Q: What does r²SCAN give for CuFSe (space group P2/m, No. 10)?
A: The E above hull is 91 meV atom⁻¹, the crystal binding energy relative to isolated atoms is 3.33 eV atom⁻¹, the DOS(E_F) is 0.41 per eV per atom, the band-structure Sommerfeld coefficient γ_band is 2.91 mJ/(mol K²) and the calculated density is 5.78 g cm⁻³.

Q: What does r²SCAN give for MgNiYZn (space group F-43m, No. 216)?
A: The E above hull is 99 meV atom⁻¹, the crystal binding energy relative to isolated atoms is 3.23 eV atom⁻¹, the DOS(E_F) is 0.53 per eV per atom, the band-structure Sommerfeld coefficient γ_band is 5.00 mJ/(mol K²) and the calculated density is 5.43 g cm⁻³.

Q: What does r²SCAN give for hexagonal DyH₃O₃ (space group P6₃/m, No. 176)?
A: The Cv (T = 50 K) is 14.0 J/(mol K), the Cv (T = 100 K) is 40.6 J/(mol K), the Cv (T = 200 K) is 84.0 J/(mol K), the Cv (T = 298 K) is 108.5 J/(mol K), the Cv (T = 600 K) is 136.5 J/(mol K) and the Cv (T = 1000 K) is 147.7 J/(mol K).

Task: estimate the r²SCAN result for Ga₃Pt₃Y (space group R-3, No. 148).
Answer: E above hull 80 meV atom⁻¹, crystal binding energy relative to isolated atoms 5.11 eV atom⁻¹, DOS(E_F) 0.24 per eV per atom, band-structure Sommerfeld coefficient γ_band 3.99 mJ/(mol K²), calculated density 11.87 g cm⁻³ and formation enthalpy with spin-orbit coupling -0.851 eV atom⁻¹

Task: estimate the r²SCAN result for Al₂B₂Fe (space group P4/mbm, No. 127).
Answer: E above hull 66 meV atom⁻¹, crystal binding energy relative to isolated atoms 4.97 eV atom⁻¹, DOS(E_F) 0.30 per eV per atom, band-structure Sommerfeld coefficient γ_band 3.55 mJ/(mol K²) and calculated density 4.58 g cm⁻³

Task: estimate the r2SCAN+DMFT at 600 K with a fixed double counting result for CoGe₂Zr (space group Pbam, No. 55) (double counting: fixed, bands: r2scan, kelvin: 600).
Answer: magnetic-ion share of the DMFT DOS at the gap edge where that share is smaller (0 if gapless or if a wide band sets the gap) 0.00 % and electronic heat capacity coefficient by DMFT 10.28 mJ/(mol K²)

Q: What does PBEsol+DMFT give for CoNiTa₄ (space group I422, No. 97) (+0.5% uniaxial strain along [001])?
A: The Sommerfeld coefficient is 14.796 mJ/(mol K²).

Q: What does r²SCAN give for Mn₂Se₄Ti (space group Cm, No. 8)?
A: The 50 K vibrational entropy is 29.4 J/(mol K), the 100 K vibrational entropy is 93.1 J/(mol K), the 200 K vibrational entropy is 193.2 J/(mol K), the 298 K vibrational entropy is 258.3 J/(mol K), the 600 K vibrational entropy is 377.3 J/(mol K) and the 1000 K vibrational entropy is 465.5 J/(mol K).

Q: What does r²SCAN give for Y3Mg3Cu2Ag (space group P-62m)?
A: The E above hull is 9 meV atom⁻¹, the crystal binding energy relative to isolated atoms is 3.35 eV atom⁻¹, the DOS(E_F) is 0.81 per eV per atom, the band-structure Sommerfeld coefficient γ_band is 17.28 mJ/(mol K²) and the calculated density is 4.80 g cm⁻³.

Task: estimate the PBEsol+DMFT result for AlB2-type B₂Nb.
Answer: Sommerfeld coefficient 2.616 mJ/(mol K²)
Experiment gives it a Sommerfeld coefficient of 2.22 mJ/(mol K²) (roughly, below 10 K, by relaxation calorimetry, on a polycrystal).

Q: What does r²SCAN give for GaIn₂Sn (space group P4/mmm, No. 123)?
A: The E above hull is 120 meV atom⁻¹, the crystal binding energy relative to isolated atoms is 2.60 eV atom⁻¹, the DOS(E_F) is 0.45 per eV per atom, the band-structure Sommerfeld coefficient γ_band is 4.24 mJ/(mol K²), the calculated density is 7.03 g cm⁻³ and the formation enthalpy with spin-orbit coupling is 0.121 eV atom⁻¹.

Task: estimate the r²SCAN result for NiPV (space group Pnma, No. 62).
Answer: E above hull 0.0 meV atom⁻¹, crystal binding energy relative to isolated atoms 5.07 eV atom⁻¹, DOS(E_F) 0.50 per eV per atom, band-structure Sommerfeld coefficient γ_band 3.51 mJ/(mol K²) and calculated density 6.67 g cm⁻³

Task: estimate the r2SCAN+rVV10 result for Cs2Ce2PuSe6 (space group C2/m).
Answer: E above hull 19 meV atom⁻¹, crystal binding energy relative to isolated atoms 4.65 eV atom⁻¹, DOS(E_F) 1.23 per eV per atom, band-structure Sommerfeld coefficient γ_band 31.8 mJ/(mol K²), calculated density 5.23 g cm⁻³ and formation enthalpy with spin-orbit coupling -1.913 eV atom⁻¹

Task: estimate the r²SCAN result for Au₂CLa₆Rh (space group P2₁/c, No. 14).
Answer: E above hull 45 meV atom⁻¹, crystal binding energy relative to isolated atoms 4.93 eV atom⁻¹, DOS(E_F) 0.94 per eV per atom, band-structure Sommerfeld coefficient γ_band 22.1 mJ/(mol K²), calculated density 7.77 g cm⁻³ and formation enthalpy with spin-orbit coupling -0.593 eV atom⁻¹

Task: estimate the r²SCAN result for La2IrCu3Sn4 (space group P-4m2).
Answer: E above hull 54 meV atom⁻¹, crystal binding energy relative to isolated atoms 4.48 eV atom⁻¹, DOS(E_F) 0.47 per eV per atom, band-structure Sommerfeld coefficient γ_band 11.0 mJ/(mol K²), calculated density 8.70 g cm⁻³ and formation enthalpy with spin-orbit coupling -0.507 eV atom⁻¹

Q: What does PBEsol+DMFT give for Y2Cr2C3 (space group C2/m)?
A: The Sommerfeld coefficient is 13.265 mJ/(mol K²).

Task: estimate the r²SCAN result for SiTi₅ (space group Cmmm, No. 65).
Answer: E above hull 75 meV atom⁻¹, crystal binding energy relative to isolated atoms 4.96 eV atom⁻¹, DOS(E_F) 0.73 per eV per atom, band-structure Sommerfeld coefficient γ_band 10.38 mJ/(mol K²) and calculated density 4.56 g cm⁻³

Task: estimate the r²SCAN result for GaSb₂Sc₆ (space group P-62m, No. 189).
Answer: E above hull 0.0 meV atom⁻¹, crystal binding energy relative to isolated atoms 4.35 eV atom⁻¹, DOS(E_F) 0.64 per eV per atom, band-structure Sommerfeld coefficient γ_band 13.50 mJ/(mol K²), calculated density 4.70 g cm⁻³ and formation enthalpy with spin-orbit coupling -0.780 eV atom⁻¹

Q: What does PBEsol+DMFT give for TiNbCoSi2 (space group I-4m2)?
A: The Sommerfeld coefficient is 37.080 mJ/(mol K²).

Q: What does PBEsol+DMFT give for VAg2 (space group C2/m)?
A: The Sommerfeld coefficient is 14.697 mJ/(mol K²).

Task: estimate the r²SCAN result for B₆Cr₂Sc (space group P6/mmm, No. 191).
Answer: E above hull 52 meV atom⁻¹, crystal binding energy relative to isolated atoms 5.91 eV atom⁻¹, DOS(E_F) 0.20 per eV per atom, band-structure Sommerfeld coefficient γ_band 4.23 mJ/(mol K²) and calculated density 4.68 g cm⁻³

Q: What does r²SCAN give for Ir₂La₂Mg (space group P4/mbm, No. 127)?
A: The E above hull is 98 meV atom⁻¹, the crystal binding energy relative to isolated atoms is 5.38 eV atom⁻¹, the DOS(E_F) is 0.16 per eV per atom, the band-structure Sommerfeld coefficient γ_band is 1.90 mJ/(mol K²), the calculated density is 9.66 g cm⁻³ and the formation enthalpy with spin-orbit coupling is -0.574 eV atom⁻¹.

Task: estimate the r²SCAN result for Al₃Ca₂Pt₄Sn (space group P-4m2, No. 115).
Answer: E above hull 61 meV atom⁻¹, crystal binding energy relative to isolated atoms 5.11 eV atom⁻¹, DOS(E_F) 0.45 per eV per atom, band-structure Sommerfeld coefficient γ_band 10.6 mJ/(mol K²), calculated density 9.01 g cm⁻³ and formation enthalpy with spin-orbit coupling -0.990 eV atom⁻¹

Q: What does PBEsol+DMFT give for Cu₂Ni (space group P-62m, No. 189)?
A: The Sommerfeld coefficient is 5.940 mJ/(mol K²).

Task: estimate the r²SCAN result for Cu₉GaZn₂ (space group P4/mmm, No. 123).
Answer: E above hull 5 meV atom⁻¹, crystal binding energy relative to isolated atoms 3.48 eV atom⁻¹, DOS(E_F) 0.27 per eV per atom, band-structure Sommerfeld coefficient γ_band 7.7 mJ/(mol K²) and calculated density 8.91 g cm⁻³

Task: estimate the r2SCAN+U result for B₆FeO₁₈Sr₆Y (space group R-3, No. 148).
Answer: Cv (T = 50 K) 96 J/(mol K), Cv (T = 100 K) 259 J/(mol K), Cv (T = 200 K) 442 J/(mol K), Cv (T = 298 K) 544 J/(mol K), Cv (T = 600 K) 691 J/(mol K) and Cv (T = 1000 K) 752 J/(mol K)

Q: What does r²SCAN give for CrPt₁₄Zr (space group P4/mmm, No. 123)?
A: The E above hull is 34 meV atom⁻¹, the crystal binding energy relative to isolated atoms is 5.91 eV atom⁻¹, the DOS(E_F) is 1.14 per eV per atom, the band-structure Sommerfeld coefficient γ_band is 43.2 mJ/(mol K²), the calculated density is 19.31 g cm⁻³ and the formation enthalpy with spin-orbit coupling is -0.347 eV atom⁻¹.

Q: What does r²SCAN give for BCa₂GePd₆ (space group R-3m, No. 166)?
A: The E above hull is 52 meV atom⁻¹, the crystal binding energy relative to isolated atoms is 4.53 eV atom⁻¹, the DOS(E_F) is 0.36 per eV per atom, the band-structure Sommerfeld coefficient γ_band is 8.6 mJ/(mol K²) and the calculated density is 7.57 g cm⁻³.

Q: What does r2SCAN, harmonic, at constant volume give for MoSi2-type Ti₂Zn?
A: The harmonic vibrational heat capacity at 298 K calculated with r2SCAN is 69.3 J/(mol K).

Q: What does PBEsol+DMFT give for NbRu₄Y₃ (space group P4/mmm, No. 123)?
A: The Sommerfeld coefficient is 8.384 mJ/(mol K²).

Task: estimate the PBEsol+DMFT result for the (10-11) surface of Co₂CuSn₄ (space group R-3m, No. 166) (7.0 Å film).
Answer: Sommerfeld coefficient 15.792 mJ/(mol K²)

Q: What does r²SCAN give for AlPd₄V (space group P4/mmm, No. 123)?
A: The E above hull is 47 meV atom⁻¹, the crystal binding energy relative to isolated atoms is 4.63 eV atom⁻¹, the DOS(E_F) is 0.62 per eV per atom, the band-structure Sommerfeld coefficient γ_band is 8.70 mJ/(mol K²) and the calculated density is 9.62 g cm⁻³.